DFT results

compound & symmetry & system & method & remark & result & measured \\
\hline
monoclinic HgCdO$_{2}$(11-1)/rhombohedral AlF$_{3}$(01-12) heterojunction & - & - & r2SCAN+rVV10 with HSE06 band edges & - & barrier height for holes going from HgCdO$_{2}$ to AlF$_{3}$ 5.01 eV; barrier height for electrons going from AlF$_{3}$ to HgCdO$_{2}$ -3.89 eV & - \\
BaNi2Bi2 & C2/m & - & r²SCAN & - & compression modulus 56 GPa & - \\
PdSe2 & C2/c & at 600 K & r²SCAN & - & median speed of heat-carrying phonons along the highest-κ direction 1.5 km/s; median relaxation time of heat-carrying phonons along the highest-κ direction 11 ps & - \\
PdAsS & Pbcn & - & r2SCAN+rVV10 & - & theoretical E$_{g}$^dir 0.92 eV & - \\
GaAlP2 & P-4m2 & (100) surface, ending in AlP over GaP, from the bulk band edges & r²SCAN & - & conduction band minimum below the vacuum level 3.77 eV & - \\
ZnVO$_{3}$ & P-1 & - & r2SCAN+U and HSE06 & - & highest polar LO phonon frequency 856 cm-1 & - \\
SrLaIr$_{2}$Ga$_{2}$ & P-3m1 & - & r²SCAN & - & elastic constant C$_{11}$ 138 GPa; elastic constant C$_{12}$ 123 GPa; elastic constant C$_{13}$ 56.1 GPa; elastic constant C$_{33}$ 82.0 GPa; elastic constant C$_{44}$ 22.2 GPa; elastic constant C$_{14}$ -5.7 GPa & - \\
Cd$_{4}$Te$_{3}$S & Pmm2 & S-on-Cd antisite defect, Wyckoff site 1a, x = 0, y = 0, z = 0 & r2SCAN+rVV10 with HSE06 band edges & further charges may be stable & zero-phonon line for hole capture in charge state -2 1.01 eV; structural relaxation energy after a defect of charge -2 captures a hole 0.24 eV; mean energy of the phonons coupled to hole capture by a centre of charge -2 17 meV; Huang–Rhys factor (lower bound) for hole capture in the -2 charge state 14.4; crossing-point barrier for nonradiative multiphonon hole capture by the center in charge state -2 0.60 eV; E$_{em}$ (radiative h⁺ capture, initial charge -2) 0.76 eV & - \\
Ca$_{2}$Pd$_{5}$Sb$_{2}$ & P4/mmm & - & r²SCAN & - & volume-normalized absorption cross section of a small nanosphere in water (400–700 nm) 24 μm²/μm³; volume-normalized absorption cross section of a small nanosphere in water (700–1350 nm) 7.6 μm²/μm³ & - \\
orthorhombic SrCaGe(001)/orthorhombic SrSi$_{6}$N$_{8}$(010) & - & - & r2SCAN+rVV10 & - & interfacial work of separation 1.59 J/m2; shortest distance across the interface 2.44 angstrom; interface dipole -1.50 eV & - \\
orthorhombic Ir$_{2}$Si(010)/orthorhombic ZrO$_{2}$(110) & - & - & r2SCAN+rVV10 & this method failed a lab check: work of separation & interfacial work of separation 2.29 J/m2 & - \\
Ru4Si3Ge3 & C222 & - & PET-OMat-S+D3(BJ) (machine-learned potential) & - & enthalpy of formation -0.48 eV/atom & - \\
β-wolfram & - & - & r²SCAN & - & directionally averaged linear thermal expansion coefficient α$_{L}$ at 100 K 2.9 ppm/°C; directionally averaged linear thermal expansion coefficient α$_{L}$ at 200 K 4.0 ppm/°C; directionally averaged linear thermal expansion coefficient α$_{L}$ at 300 K 4.3 ppm/°C; directionally averaged linear thermal expansion coefficient α$_{L}$ at 400 K 4.4 ppm/°C; directionally averaged linear thermal expansion coefficient α$_{L}$ at 500 K 4.5 ppm/°C; directionally averaged linear thermal expansion coefficient α$_{L}$ at 700 K 4.5 ppm/°C & W (Im-3m): linear thermal expansion coefficient = 4.5 10⁻⁶/K (298 K, CRC Handbook value) \\
C40 TiSi2 & P6222 & (10-11) surface & r²SCAN & - & work function 4.64 eV & TiSi2 (Fddd): work function = 3.95 eV \\
epitaxial Ba$_{x}$Sr$_{1-x}$O (x = 0.75)/Si(100), with 6 added O atoms & - & - & r2SCAN+rVV10 & not checked against measurements & film ε$_{∞}$,zz (z along the surface normal) 3.87 & - \\
hexagonal GaN(10-10)/hexagonal BeO(0001)A heterojunction & - & - & r2SCAN+rVV10 with HSE06 band edges & - & barrier height for holes going from GaN to BeO 1.93 eV; barrier height for electrons going from BeO to GaN -4.47 eV & - \\
elpasolite Cs$_{2}$KCuF$_{6}$ & - & O replacing F, substitution level 1/24 & r²SCAN & - & lattice parameter along the a axis 8.957 angstrom; average distance from the dopant atom to the nearest neighboring atom 1.868 angstrom; per-atom volume change ΔV/V$_{0}$ 0.336 % & - \\
Ga3B2P3Sb2 & R3m & - & PET-OMAD-S (machine-learned potential) & - & mean atomic volume 19.2 Å^3/atom & - \\
post-perovskite sodium magnesium trifluoride & - & - & r²SCAN & - & modulus of rigidity (G) 38.7 GPa; Young's modulus of elasticity 98.4 GPa; Poisson's ratio 0.27; density 3.18 g cm⁻³; bulk modulus (K) 70.5 GPa; universal anisotropy index A^U 0.73 & bulk modulus = 54 GPa (powder, high-pressure XRD equation of state extrapolated to zero pressure); NaMgF3 (Pnma): shear modulus = 46.7 GPa (single crystal, Brillouin spectroscopy); NaMgF3 (neighborite, Pnma): density = 3.06 g/cm³ (calculated from lattice constants, X-ray cell) \\
YbAl$_{2}$Ge$_{2}$ & P-3m1 & - & r²SCAN & - & ytterbium 5d density of states at the Fermi energy per eV per ytterbium atom 0.16; ytterbium 4f density of states at the Fermi energy per eV per ytterbium atom 1.14; aluminum 3p density of states at the Fermi energy per eV per aluminum atom 0.055; germanium 4s density of states at the Fermi energy per eV per germanium atom 0.013; germanium 4p density of states at the Fermi energy per eV per germanium atom 0.12 & - \\
Pb2CdTe3 & P-3m1 & - & HSE & - & theoretical lowest direct band-gap energy E$_{dir}$ 1.242 eV & - \\
Rb$_{2}$KLaCl$_{6}$ & P2$_{1}$/c & - & r2SCAN+rVV10 & - & hole effective mass at 2 degrees from the direction perpendicular to the ab plane 7.7 mₑ; hole effective mass along the b axis 23 mₑ; hole effective mass at 2 degrees from the crystallographic a direction 38 mₑ & - \\
CsTaV$_{2}$O$_{8}$ & P2$_{1}$/m & - & r2SCAN + spin-orbit coupling & - & magnitude of the valence-band spin splitting 0.00 meV; linear-in-k valence-band spin-splitting parameter 0.00 eV Å; CB spin splitting 0.00 meV; conduction band spin splitting parameter α$_{c}$ 0.00 eV Å & - \\
Sr2Ir4SbAs3 & P-4m2 & - & r²SCAN & - & reflectance (λ = 450 nm) 41 %; reflectance (λ = 550 nm) 45 %; reflectance (λ = 633 nm) 54 %; reflectance (λ = 650 nm) 55 % & - \\
Al$_{4}$P$_{2}$AsSb(11-20) surface & P3m1 & film thickness 8.0 Å & r2SCAN+rVV10 & - & conduction band minimum below the vacuum level 3.86 eV & - \\
Cs$_{4}$Cd$_{2}$SeS$_{3}$ & Cm & - & MACE-MPA-0 (machine-learned potential) & - & enthalpy of formation -1.01 eV/atom & - \\
Co3RhAl4 & P4/mmm & - & r²SCAN & - & absorptive part ε$_{2}$ of the interband dielectric function averaged from 800 to 2500 nm 25 & - \\
Co$_{5}$InSe$_{8}$ & C2/m & - & HSE & - & theoretical E$_{g}$^dir 0.93 eV; theoretical band gap with SOC 0.32 eV; theoretical lowest direct energy gap with spin–orbit effects 0.93 eV & - \\
gallium bismide & Fm-3m & - & r2SCAN+rVV10 & - & enthalpy of formation 0.14 eV/atom & - \\
Sr$_{3}$MnNb$_{2}$O$_{9}$ & P-3m1 & - & r2SCAN+U & - & basal-plane hole effective mass 2.7 mₑ; hole effective mass along [001] 3.5 mₑ & - \\
amorphous Si67Y33 oxynitride with 29% N & - & - & a learned potential & - & density 3.556 g cm⁻³; number density of atoms 76.468 atoms/nm³; mean cation co-ordination number 4.838 & - \\
BaSrTiO$_{4}$ & I4mm & - & r²SCAN & - & electron effective mass for density of states calculations 2.0 mₑ; effective density of states at the conduction band edge at 300 K 7.1e+19 cm⁻³; energy separation between the two lowest conduction bands 0.80 eV; hole effective mass 2.1 mₑ; density-of-states mass m$_{d}$* for holes 7.0 mₑ; effective density of states in the valence band at 300 K 4.7e+20 cm⁻³ & - \\